## B1 cadmium monoxide
PET-OMAD-S (machine-learned potential) results
arithmetic mean of the Voigt and Reuss shear moduli: 48.96 GPa
VRH Young's modulus: 131.4 GPa
stiffness matrix element C11: 205.5 GPa
stiffness matrix element C12: 104.8 GPa
stiffness matrix element C44: 48.08 GPa
ν_H: 0.342

## CaP2Pd2 in I4/mmm, tetragonal
PET-OMAD-S (machine-learned potential) results
arithmetic mean of the Voigt and Reuss shear moduli: 51.74 GPa
VRH Young's modulus: 135.7 GPa
stiffness matrix element C11: 184.5 GPa
stiffness matrix element C12: 63.06 GPa
stiffness matrix element C13: 95.17 GPa
stiffness matrix element C33: 213.6 GPa

## lead sulphide (PbS) in P63/mmc, hexagonal
DFT-PBEsol results
arithmetic mean of the Voigt and Reuss shear moduli: 26.50 GPa
VRH Young's modulus: 68.93 GPa
energy relative to the rock-salt phase: 64.46 meV atom⁻¹
ν_H: 0.300
polycrystalline longitudinal sound velocity: 3.485 km s⁻¹
polycrystalline transverse sound velocity: 1.861 km s⁻¹
measured: PbS (Fm-3m): Young's modulus = 68.95 GPa (polycrystal, resonant ultrasound spectroscopy), longitudinal speed of sound = 3.75 km/s (298 K), transverse speed of sound = 1900 m/s (300 K, ultrasonic pulse-echo); PbS (galena, Fm-3m): shear modulus = 31.9 GPa (single crystal, 298 K), Poisson's ratio = 0.28 (isotropic mean value for mineral)

## antifluorite Rb2O in Fm-3m
DFT-PBE results
arithmetic mean of the Voigt and Reuss shear moduli: 7.71 GPa
VRH Young's modulus: 20.79 GPa
stiffness matrix element C11: 55.38 GPa
stiffness matrix element C12: 6.53 GPa
stiffness matrix element C44: 2.62 GPa

## C2GeSi in R3m, rhombohedral
DFT-PBEsol results
arithmetic mean of the Voigt and Reuss shear moduli: 148.4 GPa
VRH Young's modulus: 350.2 GPa
stiffness matrix element C11: 426.9 GPa
stiffness matrix element C12: 76.08 GPa
stiffness matrix element C13: 42.40 GPa

## CMoNbRu in P-6m2, hexagonal
PET-MAD-S 1.6 (machine-learned potential) results
arithmetic mean of the Voigt and Reuss shear moduli: 103.5 GPa
VRH Young's modulus: 274.0 GPa
stiffness matrix element C11: 430.1 GPa
stiffness matrix element C12: 135.1 GPa
stiffness matrix element C13: 183.9 GPa
stiffness matrix element C33: 483.6 GPa

## GeSi2Sn in Fmm2, orthorhombic, -0.5% uniaxial strain along [010]
DFT-PBEsol results
arithmetic mean of the Voigt and Reuss shear moduli: 32.26 GPa
VRH Young's modulus: 83.05 GPa
total energy per atom referenced to zero strain: 0.119 meV atom⁻¹
σ (uniaxial, tension positive): -0.285 GPa
ν_H: 0.287
polycrystalline longitudinal sound velocity: 5.145 km s⁻¹

## gallium mononitride (GaN), -3% uniaxial strain along [0001]
DFT-PBEsol results
arithmetic mean of the Voigt and Reuss shear moduli: 105.9 GPa
VRH Young's modulus: 270.8 GPa
stiffness matrix element C11: 351.9 GPa
stiffness matrix element C12: 139.4 GPa
stiffness matrix element C13: 118.8 GPa
measured: unstrained GaN (P63mc): C12 = 145 GPa (single crystal, 300 K); unstrained GaN (wurtzite, P63mc): shear modulus = 121 GPa (single crystal, indentation), Young's modulus = 287 GPa, C11 = 374 GPa, C13 = 108 GPa

## B2LaRu3 in P6/mmm, hexagonal
PET-OMAD-S (machine-learned potential) results
arithmetic mean of the Voigt and Reuss shear moduli: 79.16 GPa
VRH Young's modulus: 211.2 GPa
stiffness matrix element C11: 312.0 GPa
stiffness matrix element C12: 188.6 GPa
stiffness matrix element C13: 133.7 GPa
stiffness matrix element C33: 371.6 GPa

## Zr2SiC3 in Cm
PET-OMat-S (machine-learned potential) results
arithmetic mean of the Voigt and Reuss shear moduli: 92.41 GPa
VRH Young's modulus: 234.8 GPa
ν_H: 0.270
polycrystalline longitudinal sound velocity: 7.299 km s⁻¹
polycrystalline transverse sound velocity: 4.095 km s⁻¹
θ_D from the mean sound velocity: 586.4 K

## TiCu in Pnma
PET-OMAD-S (machine-learned potential) results
arithmetic mean of the Voigt and Reuss shear moduli: 46.62 GPa
VRH Young's modulus: 124.9 GPa
ν_H: 0.340
polycrystalline longitudinal sound velocity: 5.348 km s⁻¹
polycrystalline transverse sound velocity: 2.636 km s⁻¹
θ_D from the mean sound velocity: 367.5 K
measured: Cu0.5Ti0.5 (alloy, amorphous): Debye temperature = 326 K (calorimetric, melt-spun ribbon, from low-temperature T^3 term, pulse calorimetry); TiCu (amorphous): Young's modulus = 96.7 GPa (293 K), Poisson's ratio = 0.36 (293 K)

## N8Si3Zr3 in R3, rhombohedral
MACE-MPA-0 (machine-learned potential) results
arithmetic mean of the Voigt and Reuss shear moduli: 65.49 GPa
VRH Young's modulus: 167.9 GPa
stiffness matrix element C11: 216.1 GPa
stiffness matrix element C12: 79.88 GPa
stiffness matrix element C13: 76.07 GPa
stiffness matrix element C33: 260.7 GPa

## copper (Cu)
GFN1-xTB (tight binding) results
arithmetic mean of the Voigt and Reuss shear moduli: 20.13 GPa
VRH Young's modulus: 55.27 GPa
stiffness matrix element C11: 89.14 GPa
stiffness matrix element C12: 63.76 GPa
stiffness matrix element C44: 27.44 GPa
measured: shear modulus = 46 GPa (fcc), Young's modulus = 120 GPa (293 K, soft), C11 = 168.4 GPa (single crystal, 300 K), C12 = 121.4 GPa (A1, single crystal, 298 K, adiabatic), C44 = 75 GPa (single crystal, 300 K)

## CdSe2Zn in P3m1, trigonal
PET-OMAD-S (machine-learned potential) results
arithmetic mean of the Voigt and Reuss shear moduli: 19.68 GPa
VRH Young's modulus: 52.79 GPa
stiffness matrix element C11: 79.94 GPa
stiffness matrix element C12: 43.52 GPa
stiffness matrix element C13: 37.82 GPa
stiffness matrix element C33: 100.9 GPa

## HfN4Ti2Zr in P4mm, tetragonal
MACE-MPA-0 (machine-learned potential) results
arithmetic mean of the Voigt and Reuss shear moduli: 131.5 GPa
VRH Young's modulus: 337.7 GPa
stiffness matrix element C11: 444.5 GPa
stiffness matrix element C12: 207.0 GPa
stiffness matrix element C13: 142.9 GPa
stiffness matrix element C33: 469.1 GPa

## CCdSe3 in R-3c, rhombohedral
DFT-PBEsol results
arithmetic mean of the Voigt and Reuss shear moduli: 14.47 GPa
VRH Young's modulus: 39.29 GPa
stiffness matrix element C11: 83.97 GPa
stiffness matrix element C12: 45.49 GPa
stiffness matrix element C13: 34.92 GPa

## Cd3HgSe4 in P-43m, cubic
DFT (LDA) results
arithmetic mean of the Voigt and Reuss shear moduli: 15.64 GPa
VRH Young's modulus: 43.04 GPa
ω_max(Γ) of the simulation cell: 192.3 cm-1
mixing enthalpy with respect to F-43m HgSe and F-43m CdSe: 3.535 meV atom⁻¹
ν_H: 0.376
polycrystalline longitudinal sound velocity: 3.499 km s⁻¹

## cooperite (platinous sulfide)
DFT-PBEsol results
arithmetic mean of the Voigt and Reuss shear moduli: 33.90 GPa
VRH Young's modulus: 94.56 GPa
stiffness matrix element C11: 212.0 GPa
stiffness matrix element C12: 66.06 GPa
stiffness matrix element C13: 139.8 GPa

## CdZn2O3 in I-4m2
PET-OMAD-S (machine-learned potential) results
arithmetic mean of the Voigt and Reuss shear moduli: 28.66 GPa
VRH Young's modulus: 80.03 GPa
stiffness matrix element C11: 181.8 GPa
stiffness matrix element C12: 82.41 GPa
stiffness matrix element C13: 119.4 GPa
stiffness matrix element C33: 152.7 GPa

## hcp yttrium
PET-OMAD-S (machine-learned potential) results
arithmetic mean of the Voigt and Reuss shear moduli: 21.50 GPa
VRH Young's modulus: 53.83 GPa
stiffness matrix element C11: 64.48 GPa
stiffness matrix element C12: 19.66 GPa
stiffness matrix element C13: 23.05 GPa
stiffness matrix element C33: 64.74 GPa
measured: shear modulus = 25.5 GPa (α), Young's modulus = 63.5 GPa (hexagonal), C11 = 77.9 GPa (295 K, measured values compiled by Hearmon), C12 = 28.5 GPa (single crystal, 300 K), C13 = 21 GPa (hcp, single crystal, 300 K), C33 = 79.8 GPa (hexagonal, single crystal, 75 K)

## CGeSi2 in P-4m2, tetragonal
PET-OMat-S (machine-learned potential) results
arithmetic mean of the Voigt and Reuss shear moduli: 52.37 GPa
VRH Young's modulus: 136.1 GPa
ν_H: 0.300
polycrystalline longitudinal sound velocity: 6.931 km s⁻¹
polycrystalline transverse sound velocity: 3.708 km s⁻¹
θ_D from the mean sound velocity: 496.1 K

## SrAlSiH in P3m1, -1.5% biaxial strain in the (0001) plane
DFT-PBEsol results
arithmetic mean of the Voigt and Reuss shear moduli: 44.94 GPa
VRH Young's modulus: 108.1 GPa
stiffness matrix element C11: 165.1 GPa
stiffness matrix element C12: 51.01 GPa
stiffness matrix element C13: 28.52 GPa

## AlIn3Sb4 in P-43m, cubic
PET-OMAD-S (machine-learned potential) results
arithmetic mean of the Voigt and Reuss shear moduli: 21.80 GPa
VRH Young's modulus: 55.74 GPa
ω_max(Γ) of the simulation cell: 285.3 cm-1
mixing enthalpy with respect to F-43m AlSb and F-43m InSb: 6.229 meV atom⁻¹
ν_H: 0.278
empirical-model Hv: 3.292 GPa

## F6K2NaSc in Fm-3m, cubic, on the lattice of K2NaAlF6
CHGNet 0.3.0 (machine-learned potential) results
arithmetic mean of the Voigt and Reuss shear moduli: 31.55 GPa
VRH Young's modulus: 83.62 GPa
stiffness matrix element C11: 146.2 GPa
stiffness matrix element C12: 46.58 GPa
stiffness matrix element C44: 23.04 GPa
ν_H: 0.325